DFT results

Calculations on triclinic C13H18N4S (P-1, no. 2) with r²SCAN+rVV10 yield a S-site Vzz of 22.3 ×10²¹ V/m², an asymmetry parameter of the electric field gradient at S of 0.57, a magnitude of CQ(S) of 37.4 MHz and a frequency of the uppermost S NQR line of 19.7 MHz.

Calculations on monoclinic Cs2Pb3 (C2/c, no. 15) with r²SCAN shifted to the HSE06 gap yield an ε∞ of 32.9, a refractive index at a wavelength of 589 nm of 3.40, a zero-frequency electronic birefringence Δn(0) of 5.394, a birefringence at a wavelength of 589 nm of 1.130, a direct optical absorption onset E_onset at 1 μm⁻¹ of 0.30 eV and a theoretical absorption onset relative to the band gap of 0.10 eV.

With DFT (r2SCAN), we obtain for monoclinic Sr6PN2F3 (C2/m, no. 12) a crystallographic density Dx of 4.09 g/cm³.

Calculations on Mn2Pd3Pt4 (C2/m) with DFT (r2SCAN) yield a compression modulus of 197 GPa.

Calculations on trigonal SrInGeH (P3m1, no. 156) with DFT (r2SCAN) yield a modulus of rigidity (G) of 34 GPa and a modulus of elasticity in tension of 81 GPa.

Calculations on the neutral Sr self-interstitial (Sr_i) in monoclinic Sr2CaAg2Al7 (C2/m, no. 12) (vs. pure elements, 36 atoms/cell) with DFT-PBEsol yield a formation enthalpy of 2.56 eV.

Calculations on orthorhombic V4CoPt5 (Pmmm, no. 47) with DFT (r2SCAN) yield a resistivity × MFP, worst axis of 27.9 ×10⁻¹⁶ Ω m².

Calculations on amorphous Ga20Ge18S62 with r²SCAN+rVV10 (remark: a learned potential made the glass; this method failed its lab check; its conductivities tend to be low) yield a harmonic (Allen-Feldman) thermal conductivity at 100 K of 0.207 W m-1 K-1, a harmonic (Allen-Feldman) thermal conductivity at 150 K of 0.237 W m-1 K-1, a harmonic (Allen-Feldman) thermal conductivity at 200 K of 0.253 W m-1 K-1, a harmonic (Allen-Feldman) thermal conductivity at 250 K of 0.263 W m-1 K-1, a harmonic (Allen-Feldman) thermal conductivity at 400 K of 0.275 W m-1 K-1 and a harmonic (Allen-Feldman) thermal conductivity at 500 K of 0.278 W m-1 K-1.

Calculations on a Ge vacancy (V_Ge) in calcium metagermanate garnet (4b site (0, 0.25, 0.62), under growth conditions most favorable to the defect) with r²SCAN with HSE06 band edges yield a formation energy for EF in the middle of the band gap of 5.25 eV.

With r²SCAN+rVV10 with HSE06 band edges, we obtain for BaTiO3(100) (P4mm) with a ZnSnAs2(110) (I-42d) overlayer, coincidence cell 3 a band offset VBM(ZnSnAs2) − VBM(BaTiO3) of 2.36 eV and a band offset CBM(ZnSnAs2) − CBM(BaTiO3) of -0.286 eV.

Calculations on a neutral O vacancy (V_O) in monoclinic calcium pyroborate (P21/c, no. 14) (Wyckoff position 4e at (0.47, 0.55, 0.6), O-rich limit) with DFT (r2SCAN) yield a formation enthalpy of 5.94 eV.

Calculations on Sc4CuGaO (Cmcm) with DFT (r2SCAN) yield a solar absorptivity of the opaque material of 46 %, a fraction of daylight transmitted by a 10-nm-thick film of 24 %, a hyperbolic window width of 0.00 eV and an average interband ε₂ between 800 and 2500 nm of 28.

With r²SCAN+rVV10, we obtain for cubic Cu3ZrTe4 (P-43m, no. 215) a wavelength of the reflectance dip of 400 nm and a reflectance R(λ_dip) of 37 %.

Calculations on ulexite (NaCaB5O6(OH)6·5H2O) with r²SCAN+D4 yield a polycrystalline shear modulus G of 19.5 GPa, an E_iso of 50.6 GPa, a Poisson's ratio (polycrystalline average) of 0.299, an elastic constant C11 of 86.4 GPa, an elastic constant C12 of 20.9 GPa and an elastic constant C13 of 22.6 GPa.

Calculations on Sr5Ge3 on β-Ga2O3(100) with DFT (r2SCAN) yield an interfacial energy of -2.36 J m⁻².

With DFT-PBEsol, we obtain for orthorhombic Ba4Au3Al (Pmm2, no. 25) a DOS within ~0.4 eV of EF of 0.767 states/eV per atom.

With r²SCAN+rVV10, we obtain for monoclinic CuSb2Xe2F16 (P21/c, no. 14) a formation enthalpy of -1.90 eV/atom.

Calculations on orthorhombic LiYb4AuO8 (Cmmm, no. 65) with DFT (r2SCAN) yield an avg. Bader vol. (Li) of 3.0 Å3, an avg. Bader vol. (Yb) of 12.2 Å3, an avg. Bader vol. (Au) of 16.2 Å3 and an avg. Bader vol. (O) of 12.6 Å3.

With DFT (r2SCAN), we obtain for B2 MnZn (Pm-3m, no. 221) a Mn 3d PDOS at EF (states/eV/Mn atom) of 0.52 and a Zn 3d PDOS at EF (states/eV/Zn atom) of 0.007.

With DFT (r2SCAN), we obtain for cubic Cu3B7O13I boracite a volume of 9.0 Å³/atom. As measured, it has a volume of 9.05 Å³/atom (diffraction).

Calculations on monoclinic Ca3Ce2ThN6 (C2/m, no. 12) with r²SCAN shifted to the HSE06 gap yield a long-wavelength refractive index of 2.65, an ε∞ of 7.02, a refractive index at a wavelength of 589 nm of 2.98, a zero-frequency electronic birefringence Δn(0) of 0.233, a birefringence at a wavelength of 589 nm of 0.362 and a direct optical absorption onset E_onset at 1 μm⁻¹ of 2.47 eV.

With r²SCAN + SOC, we obtain for tetragonal K2MgCrF6 (I4/mmm, no. 139) a chromium orbital moment m_orb for S ∥ c of -0.034 μ_B.

Calculations on orthorhombic Hf3Ga5 (Cmcm, no. 63) with DFT (r2SCAN) yield a reflectance (λ = 450 nm) of 52 %, a reflectance (λ = 550 nm) of 50 %, a reflectance (λ = 633 nm) of 51 % and a reflectance (λ = 650 nm) of 52 %.

With DFT (r2SCAN), we obtain for tetragonal Mg3TaIr4 (P4/mmm, no. 123) a ratio of absorption cross-section to particle volume for a small sphere suspended in water at wavelengths of 400 to 700 nm of 13 μm²/μm³ and a ratio of absorption cross-section to particle volume for a small sphere suspended in water at wavelengths of 700 to 1350 nm of 5.9 μm²/μm³.

With r²SCAN+rVV10, we obtain for Ba8Ag2SnTe5 (I4/mmm) a compression modulus of 28 GPa.

With r²SCAN+rVV10, we obtain for Tl2HfI5Cl (I4mm) an electron effective mass m* of 1.00 m_0.

Calculations on hexagonal Ni3InSn2 (P6/mmm, no. 191) (biaxially strained by -1.5% in the (0001) plane) with PET-OMat-S (machine-learned potential) yield a volume of 17.1 Å³/atom.

Calculations on a (101)-oriented surface of orthorhombic PaTa2B3O12 (Fddd, no. 70) with DFT (r2SCAN) yield a surface formation energy of 0.74 J m⁻².

With r²SCAN+rVV10, we obtain for Bi(SH)S (Pnma) a magnitude of CQ(H) of 0.140 MHz and a frequency of the uppermost H NQR line of 0.106 MHz.

With r²SCAN+rVV10, we obtain for orthorhombic CsTl3Te2 (Immm, no. 71) an energy above the convex hull of 58 meV/atom, a cohesion energy of 2.68 eV/atom, a crystallographic density Dx of 7.05 g/cm³ and a formation energy per atom including spin-orbit coupling of -0.502 eV/atom.

With BLYP, we obtain for antifluorite diberyllium boride a formation enthalpy of -0.05 eV/atom. When Be2B (Fm-3m) is measured, the formation enthalpy is -16.7 kcal/mol, or -0.241 eV/atom (298 K).

With hybrid DFT (HSE06), we obtain for Ca2Y4Ag3 (Amm2) a DOS within ~0.4 eV of EF of 0.664 states/eV per atom.